Computed values

CoSi₂ in #191 by hybrid DFT (HSE06) (remark: doubtful: it includes the strain energy of another functional's geometry) => formation energy per atom 0.64 eV atom⁻¹ [observed: CoSi2 (Fm-3m): formation enthalpy -24.6 kcal/mol (298 K)]
Cu₃PtLa₂ in #25 by DFT (r2SCAN) => Fermi-level density of states g(EF) in the presence of SOC 0.71 per eV per atom, binding energy per atom relative to free atoms (SOC included) 4.59 eV atom⁻¹
IrLa₂SrBa in #123 by DFT (r2SCAN) => average Bader charge of Ba 0.50 e, average Bader charge of Sr 1.12 e, average Bader charge of La 0.43 e, average Bader charge of Ir -2.48 e
BaSr2O3 in Immm, Sr vacancy by r²SCAN with HSE06 band edges (remark: further charges may be stable) => number of unpaired electrons (q = -1) 1, number of unpaired electrons (q = -2) 0.00
Cs2ZrGe2O7 in C2/c by DFT (r2SCAN) => formation energy relative to the convex hull 0.0 meV per atom, E_coh 5.29 eV atom⁻¹, density 5.17 g/cm3
CrAg₂F₈ in #2 by DFT (r2SCAN) => electron effective mass 1.10 mₑ
sillimanite (Al₂SiO₅), temperature: 300 K by DFT (r2SCAN) => percentage ratio of third-order to harmonic forces under classical thermal sampling 12, 4ph percentage of the scattering rate of heat-carrying modes 8, tunnelling contribution as a percentage of thermal conductivity 4
KAg2IrCl6 in R-3 by r²SCAN+rVV10 => electron effective mass 6.70 mₑ
Al₂InP₃ in #36 by DFT (r2SCAN) => bulk modulus B 83 GPa
cubic Na₃Sb, [001] axis strained uniaxially by +1% by vdW-DF3-opt1 => mean atomic volume 25.6 Å³/atom [observed: unstrained Na3Sb (P63/mmc): volume 29.48 Å³/atom (diffraction)]
CuAg₂PS₄ in #82 by hybrid DFT (HSE06) => electronic part of the relative permittivity (εel) 6.35, refractive index (RI) 2.52, birefringence 0.040, electronic zero-frequency reflectivity R(0) 0.186, αel 24.4 Å³ per formula unit
Be2SeS in I-42d by DFT (r2SCAN) => phonon cutoff frequency 640 cm^-1, average phonon frequency 364 cm^-1, Debye temperature θD from the average phonon frequency 699 K, widest gap in the phonon density of states 133 cm^-1, ZPE 67.7 meV per atom, specific isochoric heat capacity cv at T = 298 K 0.586 J/g·K
TiCrF₆ in #139 by r²SCAN+U => average Bader charge of Cr 1.71 e, average Bader charge of Ti 2.59 e, average Bader charge of F -0.72 e
Ga₅InB₂P₈ in #160 by MACE-MPA-0 (machine-learned potential) => bulk modulus B 80 GPa
Hg₆SeTe₅ in #6, neutral H in an interstitial position, relative to the pure elements, supercell of 24 atoms by DFT (LDA) (remark: doubtful: it includes the strain energy of another functional's geometry) => energy of formation 0.65 eV
TiCr₃GaSe₈ in #160 by r²SCAN and PBEsol+U => electronic part of the relative permittivity (εel) 12.9, ε0 − ε∞ 2.46, refractive index (RI) 3.59, birefringence 0.091, electronic zero-frequency reflectivity R(0) 0.318, αel 54.1 Å³ per formula unit